monoclinic ZnRh<sub>2</sub>La<sub>2</sub>(001) slab (C2/c), thickness t = 3.8 Å by r²SCAN → surface formation energy 1.2 J m-2
In7P4Sb3 (P1), neutral P vacancy (site 4 of 4), 28-atom cell by GGA-PBEsol → calculated highest occupied to lowest unoccupied eigenvalue gap 0.000 eV
tetragonal In<sub>8</sub>Sb (I4/mmm) by r²SCAN → Bader partial charge averaged over In sites 0.06 e, Bader partial charge averaged over Sb sites -0.49 e
antifluorite potassium sulfide, uniaxial [111] strain of +3%, laterally clamped by HSE06@PBE → calculated minimum direct band gap 3.434 eV
cubic silicon diarsenide, negative charge carriers (e⁻) by HSE06 with spin–orbit coupling → S (300 K, doping 1e+18 cm⁻³) 6 μV K⁻¹, S (300 K, doping 1e+19 cm⁻³) 6 μV K⁻¹, S (300 K, doping 1e+20 cm⁻³) 7 μV K⁻¹, S (300 K, doping 1e+21 cm⁻³) 5 μV K⁻¹
fergusonite lanthanum niobate (C2/c), neutral missing La atom, lanthanum-rich environment by r²SCAN → formation enthalpy 14.3 eV
tetragonal CoCd<sub>4</sub> (I4/m), +0.75% (001) biaxial strain by r²SCAN (remark: without LO-TO splitting) → ω<sub>max</sub>(Γ) 204 cm^-1
monoclinic AlLa<sub>2</sub>N<sub>3</sub> (C2/c) by r²SCAN → C44 71.8 GPa, C55 87.2 GPa, C66 34.8 GPa, C15 -23.4 GPa, C25 -9.9 GPa, C35 -3.4 GPa
trigonal ScAgP<sub>2</sub>S<sub>6</sub> (P-31c) by r2SCAN+rVV10 → average volume of silver atoms by Bader partitioning 18.8 Å^3, average volume of scandium atoms by Bader partitioning 10.3 Å^3, average volume of phosphorus atoms by Bader partitioning 10.9 Å^3, average volume of sulfur atoms by Bader partitioning 26.9 Å^3
orthorhombic GaCu<sub>2</sub>EuSr<sub>2</sub>O<sub>7</sub> (Ima2) by r²SCAN → √⟨u_a²⟩ of Cu at 298 K 0.092 Å, b-axis RMS displacement of Cu at 298 K 0.059 Å, u<sub>rms</sub>,∥c(Cu, 298 K) 0.059 Å, √⟨u_a²⟩ of Ga at 298 K 0.066 Å, b-axis RMS displacement of Ga at 298 K 0.080 Å, u<sub>rms</sub>,∥c(Ga, 298 K) 0.077 Å
orthorhombic GaRuNiMg (Pmmm) by r²SCAN → absorption cross section per particle volume (C<sub>abs</sub>/V) for a small sphere immersed in water, 400 to 700 nm 20 μm²/μm³, absorption cross section per particle volume (C<sub>abs</sub>/V) for a small sphere immersed in water, 700 to 1350 nm 6.0 μm²/μm³
trigonal PdAg<sub>2</sub>Rb<sub>3</sub>F<sub>9</sub> (P-3m1) by r²SCAN → ħω_p 1.68 eV, RMS Fermi velocity 3.43 ×10⁵ m/s, product of resistivity and mean free path 62.6 ×10⁻¹⁶ Ω m², ω<sub>p</sub>,min 1.66 eV, highest plasma frequency ω<sub>p</sub> in any direction 1.73 eV, product of bulk resistivity and mean free path (ρ<sub>0λ</sub>) along the optimal axis 62.3 ×10⁻¹⁶ Ω m²
tetragonal Hg<sub>2</sub>Ag<sub>2</sub>BaO<sub>4</sub> (P4/nbm) by r²SCAN → average volume per atom 18 Å³/atom [expt.: volume = 18.11 Å³/atom (diffraction)]
hexagonal ruthenium monoboride (P6<sub>3</sub>/mmc) by r²SCAN → modulus of rigidity 221 GPa, Young's modulus of elasticity 539 GPa
tetragonal PdTiLa<sub>2</sub>As<sub>2</sub>O<sub>2</sub> (P-4m2) by r²SCAN → bulk modulus B<sub>0</sub> 87 GPa
ZrPtAl (P-62m) by GGA-PBEsol → density of electronic states g(E) within roughly 0.2 eV on either side of the Fermi level 0.448 states/eV per atom